Simulation summary

According to r2SCAN meta-GGA, Ba1 N2 Si1 in Cmce has a shortest Si–N bond length of 1.72 Å and a shortest Ba–N bond length of 2.80 Å.
According to r2SCAN meta-GGA, S1 Te6 Zn7 in R-3m has a softest optical mode frequency at q = 0 (negative if unstable) of -122.1 1/cm.
At the r2SCAN meta-GGA level, Rh1 Se2 in Pnma shows a single-crystal elastic constant C44 of 36.4 GPa, a single-crystal elastic constant C55 of 51.3 GPa and a single-crystal elastic constant C66 of 45.8 GPa.
At the PET-OMAD-S (machine-learned potential) level, Cu1 Ga1 Mg2 S4 in I-4 (remark: without LO-TO splitting) shows a highest optical phonon frequency at Γ of 353 1/cm.
Measurements on Au2 P2 Se6 Tl2 (C2/m) find a volume of 25.81 Å³/atom (175 K, diffraction). According to r²SCAN+rVV10, Au2 P2 Se6 Tl2 in C2/m has an atomic volume of 26.0 Å3/atom.
At the PBEsol+DMFT level, Ba1 Co1 O8 S2 in R-3 shows a maximum PM-phase persistent d-shell moment of 2.881 Bohr magnetons and a maximum instantaneous local moment of a d shell of 2.902 Bohr magnetons.
At the HSE06@PBE level, KLaSn2O6 in I-42m (-2% biaxial strain in the (001) plane) shows a theoretical minimum direct band gap of 3.671 eV.
At the r²SCAN+rVV10 with HSE06 band edges level, antisite Zn on the Te sublattice in Te1 Zn1 in P6_3mc (Wyckoff position 2b at (1/3, 2/3, 0.22)) shows a (+1/+2) CTL above the VBM of 0.62 eV, a (+1/+2) CTL below the CBM of 1.71 eV, a (0/+1) CTL above the VBM of 0.69 eV, a (0/+1) CTL below the CBM of 1.64 eV, a (−1/0) CTL above the VBM of 1.41 eV and a (−1/0) CTL below the CBM of 0.92 eV.
According to r2SCAN meta-GGA, Cr1 Ge2 Ti2 in P4/mbm has a spectral reflectance R(λ) at 450 nm of 53 %, a spectral reflectance R(λ) at 550 nm of 52 %, a spectral reflectance R(λ) at 633 nm of 51 % and a spectral reflectance R(λ) at 650 nm of 50 %.
At the PBEsol+DMFT level, Cl1 Cr2 I1 Se2 in Pmm2 ((001) biaxial strain, ε = +2%) shows a maximum PM-phase persistent d-shell moment of 3.293 Bohr magnetons and a maximum instantaneous local moment of a d shell of 3.491 Bohr magnetons.
At the r²SCAN+SOC level, electrons in ThTe3 in P21/m (remark: The undoped crystal's own electrons and holes change the coefficient by 10 μV/K or more up to 10¹⁸ per cm³ at 600 K and up to 10¹⁹ at 900 K, and the second set's often at heavier doping and lower temperature too. Those values hang on the gap, and on giving electrons and holes the same relaxation time. r2SCAN usually makes a gap too narrow) shows a thermoelectric power at 300 K and a carrier density of 1e+18 cm⁻³ of -558 uV/K, a thermoelectric power at 300 K and a carrier density of 1e+19 cm⁻³ of -361 uV/K, a thermoelectric power at 300 K and a carrier density of 1e+20 cm⁻³ of -176 uV/K and a thermoelectric power at 300 K and a carrier density of 1e+21 cm⁻³ of -47 uV/K.
According to r²SCAN with HSE06 band edges, the 3C-SiC (110)–MoN interface (remark: this method failed its lab check) has an n-type SBH of 0.19 eV and a p-type SBH of 2.04 eV.